DFT results

[PET-OMAD-S (machine-learned potential)] HfCo2Si2 (space group I4/mmm, tetragonal): lowest Γ-point phonon frequency excluding acoustic modes (imaginary reported as negative) = 138.2 1/cm, average linear thermal expansion coefficient at 300 K = 8.148 10⁻⁶/K, macroscopic Grüneisen parameter at 300 K = 1.699, heat capacity at constant pressure (300 K) = 107.45 J/(mol K), entropy at 298.15 K = 121.90 J/(mol K)
[PBEsol] rock-salt PbTe (space group Fm-3m), at 3 GPa: average linear thermal expansion coefficient at 300 K = 12.31 10⁻⁶/K, macroscopic Grüneisen parameter at 300 K = 1.661, heat capacity at constant pressure (300 K) = 50.12 J/(mol K), entropy at 298.15 K = 103.26 J/(mol K) [observed: PbTe (Fm-3m) at ambient pressure: standard entropy = 110 J/(mol K) (298.15 K, evaluated compilation); PbTe (cubic, Fm-3m) at ambient pressure: linear thermal expansion coefficient = 19.8 10⁻⁶/K (300 K); PbTe (rocksalt, Fm-3m) at ambient pressure: Grüneisen parameter = 2.03 (temperature-independent value, diffraction), heat capacity = 50.2 J/(mol K) (300 K)]
[PET-OMAD-S (machine-learned potential)] BeCdZnTe3 (space group P3m1, trigonal): lowest Γ-point phonon frequency excluding acoustic modes (imaginary reported as negative) = 31.20 1/cm, average linear thermal expansion coefficient at 300 K = 6.678 10⁻⁶/K, basal-plane linear expansion coefficient α⊥ at 300 K = -0.202 10⁻⁶/K, linear expansion coefficient α∥c at 300 K = 20.44 10⁻⁶/K, macroscopic Grüneisen parameter at 300 K = 0.678, heat capacity at constant pressure (300 K) = 140.40 J/(mol K)
[PBEsol, quasi-harmonic to first order, at constant pressure, with the electrons' part, if any] NaLaS2 (space group Fd-3m, cubic): isobaric heat capacity Cp at 300 K (PBEsol) = 96.8 J/(mol K)
[PET-OMat, anharmonic (SCPH), at 300 K, on a structure that the potential relaxed and DFT didn't] Ba2Sr (space group Cmcm), temperature: 300: volume at 300 K from SCPH with a machine-learned potential = 61.72 Å^3/atom, vibrational entropy at 300 K by SCPH in a learned potential = 180.3 J/(mol K)
[LDA] rock-salt ScAs (space group Fm-3m): average linear thermal expansion coefficient at 300 K = 9.829 10⁻⁶/K, macroscopic Grüneisen parameter at 300 K = 1.472, heat capacity at constant pressure (300 K) = 46.94 J/(mol K), entropy at 298.15 K = 57.78 J/(mol K)
[PET-OMAD-S (machine-learned potential)] CaRu2As2 (space group I4/mmm, tetragonal): lowest Γ-point phonon frequency excluding acoustic modes (imaginary reported as negative) = 138.8 1/cm, average linear thermal expansion coefficient at 300 K = 12.92 10⁻⁶/K, macroscopic Grüneisen parameter at 300 K = 1.800, heat capacity at constant pressure (300 K) = 118.65 J/(mol K), entropy at 298.15 K = 158.00 J/(mol K)
[PBEsol] tetragonal PbTiO3 (space group P4mm), at 10 GPa: lowest Γ-point phonon frequency excluding acoustic modes (imaginary reported as negative) = 40.84 1/cm, average linear thermal expansion coefficient at 300 K = 2.436 10⁻⁶/K, macroscopic Grüneisen parameter at 300 K = 0.481, heat capacity at constant pressure (300 K) = 100.60 J/(mol K), entropy at 298.15 K = 122.00 J/(mol K) [observed: PbTiO3 (distorted CaTiO3 type, P4mm) at ambient pressure: standard entropy = 26.75 cal/(mol K) (298 K); PbTiO3 (macedonite, P4mm) at ambient pressure: heat capacity = 104.4 J/(mol K) (298.15 K); PbTiO3 (P4mm) at ambient pressure: linear thermal expansion coefficient = -6.63 10⁻⁶/K (298 to 763 K, mean coefficient of the unit-cell volume)]